Computed values

PBEsol gives nickel disilicide (Fm-3m) (at 10 GPa) a mean density of states in a window of roughly ±0.2 eV centred on EF of 0.289 states/eV per atom, a mean Fermi velocity ⟨vF⟩ of 6.215 10⁵ m/s, an orientationally averaged unscreened plasma frequency of 5.370 eV and a mean ρ0 × λ over crystal directions of 13.20 10⁻¹⁶ Ω m². Experimentally, NiSi2 (Fm-3m) at ambient pressure has a plasma energy of 4.6 eV.
r2SCAN+rVV10 gives the copper magnesium scandium sulfide CuMgScS3 (R3m) a volumetric mass density of 3.53 g cm⁻³, an energy above the convex hull of competing phases of 37 meV atom⁻¹, a cohesion energy of 4.76 eV per atom and a density of states at the Fermi energy of 0.10 per eV per atom.
r2SCAN+U+rVV10 gives perovskite potassium nickel trifluoride a volumetric mass density of 4.03 g cm⁻³. Experimentally, it has a density of 3.978 g/cm³ (perovskite, 298 K, X-ray density, X-ray powder diffraction).
SevenNet-0 (machine-learned potential) gives beryllium molybdate (I-4) a bulk elastic modulus of 73 GPa.
PBE hop and exchange barriers with kinetic Monte Carlo gives Cu on Cu(100), at 355 K and 0.3 ML/s an atoms entering the seed layer via the exchange mechanism of 0.0 %.
GW (G0W0 from PBE) predicts that wurtzite silicon carbide (uniaxial [0001] strain of +0.5%) has a computed electronic band gap of 3.09 eV. In experiments on unstrained SiC (2H, P63mc), the band gap is 3.2 eV.
r2SCAN predicts that MnGaGe (P4/nmm) has a maximum local moment m_max of 3.42 Bohr magnetons, a spontaneous magnetization of 0.00 T, an absolute value of the spin polarization at EF of 0.0 % and a lowest energy among non-FM spin configurations, referenced to FM of -18 meV per magnetic atom. Measurements on MnGaGe (P4/nmm) find an ordered moment of 1.66 μB (Cu2Sb type, for Mn, M(I) site) and a saturation magnetisation of 0.417 T (293 K).
r2SCAN gives the potassium sodium rhodium fluoride K2NaRhF6 (Fm-3m) a cell length a of 8.323 Å, a volumetric mass density of 3.665 g cm⁻³ and an average nearest-neighbor distance ⟨dNN⟩ of 2.193 Å. Measurements on K2NaRhF6 (Fm-3m) find a = 8.362 Å (powder, diffraction) and a density of 3.57 g/cm³ (elpasolite, powder).